First-principles data

C14H10Cl4 (No. 4)
functional: r²SCAN+rVV10
nearest-neighbour C–H distance: 1.08 Å
C–C nearest-neighbor distance: 1.39 Å
nearest-neighbour C–Cl distance: 1.74 Å

CdSnS2 (No. 123)
functional: DFT-LDA
remark: doubtful: it includes the strain energy of another functional's geometry
ΔEf: -0.50 eV atom⁻¹

BaMgIrAl2 (P4/mmm)
functional: r2SCAN meta-GGA
Im ε_inter at ħω = 0.5 eV: 7.4
Im ε_inter at ħω = 0.75 eV: 7.7
Im ε_inter at ħω = 1 eV: 6.7
Im ε_inter at ħω = 1.25 eV: 7.1
Im ε_inter at ħω = 1.5 eV: 8.0
Im ε_inter at ħω = 2 eV: 13

scheelite-type SrMoO4 (I41/a), holes
functional: HSE06 + SOC
thermopower S with 1e+18 carriers/cm³ at 300 K: 733 μV K⁻¹
thermopower S with 1e+19 carriers/cm³ at 300 K: 535 μV K⁻¹
thermopower S with 1e+20 carriers/cm³ at 300 K: 339 μV K⁻¹
thermopower S with 1e+21 carriers/cm³ at 300 K: 161 μV K⁻¹

pyrite-type nickel disulfide
functional: B3LYP
theoretical smallest valence-to-conduction band separation at the same k-point: 2.52 eV

SrPb2O2I2 (No. 12), +3% biaxial strain in (001), no Poisson relaxation
functional: DD-r²SCANH+SOC
theoretical minimum direct energy gap: 3.916 eV

rhombohedral AlF3(11-20) on a hexagonal Ru(10-10) substrate
functional: r²SCAN+rVV10
remark: an idealized interface; this method failed its lab check
relaxed-ion A/C of the interface: -7.1 m²/F
EOT increase with ions allowed to relax: -2.5 Å

Hg3HfSe2Cl6 (No. 164)
functional: HSE06 hybrid DFT
theoretical bandgap: 4.11 eV

2H-silver gallium oxide
functional: r2SCAN meta-GGA
mean vibrational wavenumber of the Ag sublattice: 126 cm-1
mean vibrational wavenumber of the Ga sublattice: 234 cm-1
mean vibrational wavenumber of the O sublattice: 470 cm-1

BaPdCu (No. 187)
functional: r2SCAN meta-GGA
unscreened free-electron (Drude) plasma energy: 4.13 eV
lowest bare plasma energy over all polarisations: 2.91 eV
lowest plasmon frequency: 6.55 eV
threshold photon energy ħω_ib for interband absorption: 0.39 eV
αs (opaque sample): 54 %
luminous transmittance of a 10 nm thick film: 33 %

YVS4 (No. 2)
functional: r²SCAN+rVV10
average Y Bader charge: 2.02 e
average V Bader charge: 1.60 e
average S Bader charge: -0.91 e

zinc-blende GaN (F-43m)
functional: r2SCAN meta-GGA
index of refraction: 2.346
measured: refractive index 2.312 (cubic, extrapolated to infinite wavelength)

TlGeIrO6 (P-31c)
functional: r2SCAN meta-GGA
magnetization M: 0.00 Bohr magnetons per atom

Ru4NiPt3Al8 (I4/mmm)
functional: SevenNet-l3i5 (machine-learned potential)
transverse acoustic velocity vT in polycrystalline form: 2.076 km/s
θD from the mean sound velocity: 292.4 K

spinel cobalt chromite (No. 227)
functional: r²SCAN+U
remark: without LO-TO splitting
highest Γ-point phonon frequency: 686 cm-1
measured: highest zone-centre phonon 688 cm⁻¹ (at 300 K, by Raman spectroscopy)

SrNi4Sn2 (No. 140)
functional: r2SCAN meta-GGA
crystallographic density Dx: 7.84 g cm⁻³
formation energy with respect to competing phases: 17 meV per atom
cohesion energy: 4.13 eV atom⁻¹
DOS(EF): 0.66 per eV per atom